DFT results

Li5VO4 (No. 2)
functional: r2SCAN+U
electron density of states mass: 13 m_e
effective density of conduction states at 300 K: 1.2e+21 per cm³
distance to the next conduction band of its spin: 1.14 eV
hole density of states mass: 28 m_e
effective density of valence states at 300 K: 3.6e+21 per cm³
distance to the next valence band of its spin: 0.17 eV

Ti3C2Si (P63/mmc), at 3 GPa
functional: PBEsol
volume: 12 Å³ per atom
lab value: Ti3C2Si (P63/mmc) at ambient pressure: volume = 11.96 Å³/atom (diffraction)

TiTa2O6 (P42/mnm), at 300 K
functional: r2SCAN+U
median free path (heat carriers): 27 nm
median speed (heat carriers): 2.8 km/s
median lifetime (heat carriers): 8.2 ps

NaSr2AcTe4 (P2/m)
functional: r2SCAN+rVV10
nearest neighbours (Na–Te): 3.27 Å
nearest neighbours (Ac–Te): 3.29 Å
nearest neighbours (Sr–Te): 3.31 Å

L12 CrPt3 (Pm-3m)
functional: r2SCAN
remark: the magnetic order is undecided
largest atomic moment: 3.14 μB
magnetisation: 0.00 T
size of the spin polarisation at Fermi level: 0.00 %
lead of parallel spins over the best other order: -3 meV per magnetic atom
lab value: ordered moment = 2.22 μB (for Cr, 300 K, ordered alloy), saturation moment per atom = 0.545 μB (Cu3Au type, 0 K, ordered state)

NiFeGaO4 (P4122)
functional: r2SCAN+U and HSE06
static permittivity: 12

Au2In2Sb (No. 156), at p = 2 GPa
functional: BEEF-vdW
volume: 25 Å³ per atom

Cu2InSnS4 (No. 121)
functional: r2SCAN
quadrupole coupling size (S): 9.31 MHz
highest NQR line (S): 5.00 MHz

La3AuO (No. 62)
functional: r2SCAN
net moment: 0.0 μB per atom

platinum(111) deposited on zinc blende-structured boron phosphide (110)
functional: r2SCAN+rVV10
remark: this method failed its lab check
work of separation: 3.30 J/m²
work of adhesion (at most twice the metal's surface energy): 3.30 J/m²

Ni12ZnSb3 (No. 123), silver-on-nickel substitution (site 3 of 5), with 4.17% silver
functional: TM
density of states within about 0.4 eV of the Fermi level: 0.776 states/eV per atom

CsNaU2O7 (P4/mmm)
functional: HSE06
calculated band gap: 3.6 eV

4H-SiC, silicon antisite on the carbon site neighboring a gallium-on-silicon substitution
functional: HSE06
remark: Ga_Si–Si_C(+5) can rearrange into a lower defect; Ga_Si–Si_C(+5) may not be converged; Ga_Si–Si_C can rearrange into a lower defect
metastable transition level above valence band (+5/+4): 0.51 eV
metastable transition level below conduction band (+5/+4): 2.63 eV

LiMg3Hg (No. 63)
functional: r2SCAN
density: 4.75 g/cm³
energy above competing phases: 19 meV/atom
cohesive energy: 1.65 eV/atom
states at Fermi level: 0.22 per eV per atom

GeVO4 (No. 109), T = 600 K
functional: r2SCAN+U
cubic forces at classical thermal displacements percent of harmonic: 17
four phonon percent of heat carrying phonons scattering: 8
tunnelling percent of conductivity: 12

InGaAs2(100) [zincblende (110)]/AlGaAs2(112) [zincblende (110)] junction, lattice match 4
functional: r2SCAN+rVV10 with dielectric-dependent hybrid r2SCAN band edges
remark: not checked against measurements
valence offset (film less substrate): 0.45 eV
conduction offset (film less substrate): -0.82 eV

MnV2Se2S2 (C2/m)
functional: r2SCAN
hole mass (at 3° from c): 0.52 m_e
hole mass (along b): 1.6 m_e
hole mass (at 3° from the normal to the bc plane): 1.6 m_e

Cu2HgSiTe3S (No. 8)
functional: strained cells' levels (r2SCAN, without spin-orbit coupling)
holes' deformation potential: 2.8 eV

Ba2PdIn (No. 160)
functional: r2SCAN+rVV10
field gradient Vzz (Pd): 9.12 ×10²¹ V/m²
field gradient's asymmetry (Pd): 0.00
quadrupole coupling size (Pd): 146 MHz
highest NQR line (Pd): 43.7 MHz
field gradient Vzz (In): 12.7 ×10²¹ V/m²
field gradient's asymmetry (In): 0.00

La3Au3Bi3As (No. 161), temperature: 900, bands: hse06, carriers: holes, doping: 19
functional: AMSET without the carriers' screening of phonons (r2SCAN's bands fitted to HSE06's, with spin-orbit coupling)
Seebeck coefficient with 10¹⁹ holes per cm³ at 900 K by AMSET: -57 μV/K
peak power factor with holes at 900 K by AMSET: 40.9 μW/(cm K²)
peak power factor with holes at 900 K by AMSET along the best axis: 42.7 μW/(cm K²)
ratio of the best axis's peak power factor with holes at 900 K by AMSET to the worst axis's at that doping: 1.1
peak figure of merit with holes at 900 K for an assumed lattice: 1.74

PdSn4S3 (Pm)
functional: r2SCAN+rVV10
states at the Fermi level per eV per atom of its element (Pd 4d): 0.16
states at the Fermi level per eV per atom of its element (Sn 5s): 0.058
states at the Fermi level per eV per atom of its element (Sn 5p): 0.15
states at the Fermi level per eV per atom of its element (S 3p): 0.062

W2Ir5Pt (No. 38)
functional: r2SCAN
states at Fermi level with spin-orbit coupling: 0.63 per eV per atom
cohesive energy with spin-orbit coupling: 6.83 eV/atom

MgRuRhSi (No. 216)
functional: r2SCAN
interband ε2 (0.5 eV): 28
interband ε2 (0.75 eV): 12
interband ε2 (1 eV): 6.1
interband ε2 (1.25 eV): 5.0
interband ε2 (1.5 eV): 6.1
interband ε2 (2 eV): 12

monoclinic ZrO2, niobium-on-zirconium substitution neighboring a nitrogen-on-oxygen substitution
functional: PBE0
remark: N_O–Nb_Zr(+5) may not be converged
binding energy (positive if they attract) (N_O(+4) + Nb_Zr(+1) → N_O–Nb_Zr(+5)): -0.50 eV